Computed values

[DFT (r2SCAN)] MgCo4As2 in P42/mnm: Co magnetic moment = 1.36 μ_B
[DFT (r2SCAN)] rutile-type RuO2, +3.6% shear strain between [110] and [001] (remark: doubtful: the average over energy may be far from the value at the Fermi level itself, and can even change the other way): D(E) averaged from about 0.2 eV below to about 0.2 eV above EF = 0.511 states/eV per atom
[hybrid DFT (HSE06)] Rh3Au5 in I-4m2: calculated band-gap energy = 0.00 eV
[DFT (r2SCAN)] In4Sr9N in I4/m: distance between the nearest strontium and nitrogen atoms = 2.53 Å, distance between the nearest strontium and indium atoms = 3.43 Å
[r²SCAN+rVV10] Bi2Au4S in P2_1/m: average volume per atom = 21.9 A^3/atom
[r²SCAN+rVV10] Nb3S5 in P1: ΔEf = -1.33 eV per atom
[DFT (r2SCAN)] Au5Mg2Ge in Cmmm: σ_abs/V for a small spherical nanoparticle in water at λ = 400–700 nm = 14 μm²/μm³, σ_abs/V for a small spherical nanoparticle in water at λ = 700–1350 nm = 2.1 μm²/μm³
[r²SCAN shifted to the HSE06 gap with spin–orbit coupling] Li2PbI4 in C2/m: calculated E_onset − Eg = 0.08 eV, photon energy at which the direct absorption coefficient reaches 10 μm⁻¹ = 2.89 eV, direct-transition absorption coefficient α(589 nm) = 0.00 per μm, ideal solar cell efficiency η (thickness L = 0.5 μm, direct absorption) = 12.1 %
[DFT-PBEsol] ordered Ti0.5Zr0.5C in R-3m (remark: without LO-TO splitting): highest-frequency Γ mode without LO–TO splitting = 686 cm^-1
[hybrid DFT (HSE06)] Pb2SeTe in Pmn21, (100) surface, 11.1 Å film (remark: doubtful: the cells may differ in a second way, such as a distortion that only some of them made, so their differences needn't come from the stated change): calculated band-gap energy = 0.99 eV [measured: bulk PbSe0.5Te0.5 (alloy, Fm-3m): band gap = 0.3 eV (300 K, optical gap)]
[DFT (r2SCAN)] alpha-ZrS2O8: electron effective mass me* along the b direction = 0.72 m_0, electron effective mass me* along the c direction = 5.1 m_0, conduction-band effective mass along a = 30 m_0
[r²SCAN+U] α-NiMoO4 in C2/m: ΔEf = -1.74 eV per atom [measured: formation enthalpy = -251.3 kcal/mol (298 K)]
[DFT (r2SCAN)] Ni9Mg2La in R-3m: 5d-projected electron count per La site in the occupied bands = 2.7, occupied La 5d band center relative to the Fermi level = -2.99 eV, 4f-projected electron count per La site in the occupied bands = 0.3, occupied La 4f band center relative to the Fermi level = -1.91 eV, 3d-projected electron count per Ni site in the occupied bands = 8.9, occupied Ni 3d band center relative to the Fermi level = -1.88 eV
[r²SCAN shifted to the HSE06 gap with spin–orbit coupling] BiSr3As in Pmmn: calculated E_onset − Eg = 0.27 eV, photon energy at which the direct absorption coefficient reaches 10 μm⁻¹ = 1.66 eV, direct-transition absorption coefficient α(589 nm) = 23 per μm, ideal solar cell efficiency η (thickness L = 0.5 μm, direct absorption) = 24.1 %
[r²SCAN+rVV10] La4AsTeSe2 in P2/m: calculated band gap with SOC = 0.00 eV
[HSE06 with spin–orbit coupling] InZnAsSe in R3m, electrons: highest power factor normalised by the relaxation time at 300 K = 1.1 ×10¹⁰ W/(m K² s), highest power factor normalised by the relaxation time at 600 K = 3.0 ×10¹⁰ W/(m K² s), highest power factor normalised by the relaxation time at 900 K = 5.5 ×10¹⁰ W/(m K² s)